Simulation summary

Task: estimate the r2SCAN with spin–orbit coupling result for BaFeRuAs2 [I-4m2].
Answer: Ru orbital moment for magnetization along [1 −1 0] 0.008 μB and Ru orbital moment for magnetization along [110] -0.006 μB

Q: What does r²SCAN give for ScCo3Si7 [R-3c]?
A: The elastic constant C11 is 319 GPa, the elastic constant C12 is 91.1 GPa, the elastic constant C13 is 90.6 GPa, the elastic constant C33 is 389 GPa, the elastic constant C44 is 136 GPa and the elastic constant C14 is -2.3 GPa.

Task: estimate the HSE06 with spin–orbit coupling result for free carriers (electrons) in Y(CN2)F [P2_1/m].
Answer: S at carrier concentration 1e+18 cm⁻³ and T = 900 K -665 μV K⁻¹, S at carrier concentration 1e+19 cm⁻³ and T = 900 K -466 μV K⁻¹, S at carrier concentration 1e+20 cm⁻³ and T = 900 K -271 μV K⁻¹ and S at carrier concentration 1e+21 cm⁻³ and T = 900 K -99 μV K⁻¹

Q: What does v2-sregTM give for La2CF2 [P-3m1]?
A: The m_e* is 0.67 m0.

Task: estimate the GGA-PBEsol result for monoclinic AgCNS (+3% shear strain between [010] and [100]).
Answer: ε(0) 13.0

Task: estimate the r²SCAN result for Hf2IrRh [Fm-3m] (on the lattice of Y2IrRh).
Answer: mean nearest-neighbour distance 2.957 Å and average of the 8 shortest interatomic distances from the Hf site 2.957 Å

Task: estimate the r²SCAN result for YCo4Sn3Sb9 [R3].
Answer: ρ_calc 7.81 g/cm³, formation energy with respect to competing phases 62 meV/atom and cohesive energy E_c 3.47 eV/atom

Task: estimate the r2SCAN+rVV10 result for C17H16N2O5 [Cc].
Answer: hole eff. mass (c direction) 6.6 m0

Q: What does r2SCAN+U give for CsMnF4 [P4/n]?
A: The elastic shear modulus is 19.9 GPa, the Young's modulus is 51.4 GPa, the Poisson's ratio (μ) is 0.29, the ρ_calc is 4.35 g/cm³, the bulk modulus (K) is 41.1 GPa and the A^U is 0.41.
When it is measured, the bulk modulus is 25 GPa (powder, 295 K, energy-dispersive X-ray diffraction under pressure).

Q: What does LAK give for SnSi3O8 [C2/m]?
A: The computed direct band gap is 4.496 eV.

Task: estimate the r2SCAN+DMFT at 600 K result for layered LiTiO2 [R-3m] (double counting: following, kelvin: 600).
Answer: DMFT magnetic-ion character of the band-edge states (lesser of the two edge values, 0 if there is no gap or a broad band defines it) 0.00 %

Q: What does r2SCAN+rVV10 give for a-CH (2.273 g/cm3) (remark: a learned potential made the glass; the glass is under strong stress)?
A: The average Born effective charge of C is -0.03 e and the average Born effective charge of H is 0.03 e.